| crystal | space group | case | method | cell volume per atom [Å^3/atom] | experimental value |
|---|---|---|---|---|---|
| In2GaP3 | Imm2, No. 44 | - | PBEsol | 23.5 | - |
| BaGaSnH | P3m1 | - | PET-OMAD-S (machine-learned potential) | 23.2 | - |
| Rb4ICl3 | Pm-3m, No. 221 | - | PBEsol | 39.2 | - |
| NaNCO | R3m, No. 160 | -1.2% biaxial strain in the (0001) plane | PBEsol | 14.0 | unstrained NaNCO (R3m): volume 13.93 Å³/atom (diffraction) |
| AuSn2P | R-3m | - | r2SCAN+rVV10 | 21.8 | - |
| ScAgSe2 | P-3m1, No. 164 | +0.75% biaxial strain in the (0001) plane | PET-OMAD-S (machine-learned potential) | 20.9 | - |
| bcc Nb | - | - | GFN1-xTB (tight binding) | 19.1 | volume 18.56 Å³/atom (diffraction) |
| Ca6Hg2Zn6F25 | P-1 | - | r²SCAN | 15.2 | - |
| Rh2CuH3 | P-3m1, No. 164 | - | r²SCAN | 7.9 | - |
| KAgTe | Pnma, No. 62 | - | r2SCAN+rVV10 | 28.4 | - |
| CsN3 | C2/m, No. 12 | - | r2SCAN+rVV10 | 20.0 | - |
| HfTiZn2Al4 | P4/mmm, No. 123 | - | r²SCAN | 15.7 | - |
| cubic SrF2 | - | -1.5% biaxial strain in the (110) plane | PET-OMAD-S (machine-learned potential) | 15.6 | unstrained SrF2 (Fm-3m): volume 15.54 Å³/atom (diffraction) |
| kotulskite (PdTe) | P63/mmc | - | r²SCAN | 21.8 | volume 21.17 Å³/atom (diffraction) |
| ErIrSi3 | I4mm, No. 107 | - | PBE | 17.1 | - |
| ω-WB2 | - | - | r²SCAN | 9.1 | volume 8.91 Å³/atom (diffraction) |
| AgCuGa | P3m1, No. 156 | - | PBEsol | 14.7 | - |
| HfRhGe | Pnma, No. 62 | - | r²SCAN | 16.3 | - |
| CsAs | P212121, No. 19 | - | r2SCAN+rVV10 | 37.6 | CsAs (P-62m): volume 37.44 Å³/atom (diffraction) |
| CdSnP2 chalcopyrite | - | - | r2SCANh | 25.4 | - |
| cubic InP | F-43m, No. 216 | -0.75% uniaxial strain along [001] | LDA | 24.6 | unstrained InP (F-43m): volume 25.27 Å³/atom (diffraction) |
| LaMgAsI2 | P3m1, No. 156 | - | r2SCAN+rVV10 | 33.0 | - |
| NaMnFeF6 | P42nm, No. 102 | - | r2SCAN+U | 12.8 | - |
| Pb2HfO6 | Pbcn, No. 60 | - | HSE06+D3 | 12.8 | - |